Simulation summary

crystal & space group & system & functional & remark & static dielectric constant ε$_0$ & experimental value \\
\hline
SrAu$_2$(SO$_4$)$_4$ & C2/c & - & r2SCAN & - & 5.6 & - \\
Mg2SiO4 & Fd-3m & - & r2SCAN+D3(BJ) & - & 7.4 & Mg2SiO4 (forsterite, Pnma): static permittivity 6.2 (at 1 MHz) \\
CsHBrI & Pm & - & r2SCAN & - & 6.5 & - \\
ZnBeTe$_2$ & Cm & - & r2SCAN and r2SCAN+rVV10 & - & 9.1 & - \\
CsBrF2 & P63/mmc & - & r2SCAN+D3(BJ) & - & 5.2 & - \\
YAg$_3$Se$_3$ & R$\bar{3}$ & - & r2SCAN & - & 17.1 & - \\
lead arsenite & P2$_1$/c & - & r2SCAN & - & 9.9 & - \\
alpha-aluminum arsenate & - & - & r2SCAN+D4 & - & 5.0 & - \\
Ba2As6O11 & P1 & - & r2SCAN & - & 11.9 & - \\
silver metaborate & I$\bar{4}$2d & - & r2SCAN & - & 11.8 & - \\
Cs2NaIrCl6 & Fm-3m & - & r2SCAN & - & 6.2 & - \\
zinc sulphide & P3m1 & +2.4% equibiaxial strain in (0001), other strain components zero & PBEsol & - & 9.6 & unstrained ZnS (F-43m): static permittivity 8.32 (experimental value quoted from earlier work) \\
InAlTe3 & Cc & - & r2SCAN and r2SCAN+rVV10 & - & 11.6 & - \\
indium β-alumina (InAl$_{11}$O$_{17}$) & - & (10$\bar{1}$0) plane strained biaxially by +1% & PBEsol & - & 16.0 & - \\
Mo(PO$_4$)F & C2/m & - & r2SCAN+U and HSE06 & - & 8.2 & - \\
ScInSe$_3$ & P2$_1$/m & - & r2SCAN & - & 11.4 & - \\
BaY$_2$Si$_3$O$_{10}$ & P2$_1$/m & - & r2SCAN & - & 10.0 & - \\
thortveitite-type scandium disilicate & - & +0.5% uniaxial strain parallel to [001] & PBEsol & - & 10.5 & - \\
YInSe2 & R-3m & - & PBEsol & doubtful & 28.0 & - \\
YSc2N3 & Immm & - & r2SCAN & - & 99.7 & - \\
Ba$_2$SrSeO$_6$ & Fm$\bar{3}$m & - & r2SCAN+D3(BJ)-ATM & - & 16.3 & - \\
RbVBP2O8(OH) & P21/c & - & r2SCAN+U and HSE06 & - & 6.5 & - \\
Cs$_2$PdH$_4$ & P4$_2$/mnm & +3.6% uniaxial strain parallel to [001] & r2SCAN+D3(BJ)-ATM & - & 5.7 & - \\
Na3Li3H4At2 & C222 & - & PBEsol & - & 13.5 & - \\
AsOF3 & P1 & - & r2SCAN and r2SCAN+rVV10 & - & 4.5 & - \\
Hf$_2$ON$_2$ & I4/mmm & - & r2SCAN & - & 12.1 & - \\
Mn$_2$ZrF$_8$ & I$\bar{4}$ & - & r2SCAN+U and HSE06 & - & 12.4 & - \\
aluminum tetraoxycarbide & Cmc2$_1$ & +1% equibiaxial strain in (001), other strain components zero & r2SCAN & - & 6.0 & - \\
Si2N3H & Cmc21 & - & r2SCAN+rVV10 & - & 6.6 & - \\
cubic sodium sulphide & - & - & r2SCAN & - & 6.2 & static permittivity 5 \\
Ba2FeN2 & C2/m & - & r2SCAN+U and HSE06 & - & 25.1 & - \\
CdGaAsS & R3m & - & r2SCAN & - & 11.6 & - \\